{"formula": "K2MoCl6", "sg": "C2/m", "xc": "r2SCAN+U+rVV10", "volume [Å3/atom]": 26.0, "experiment": "K2MoCl6 (Fm-3m): volume 26.55 Å³/atom (diffraction)"}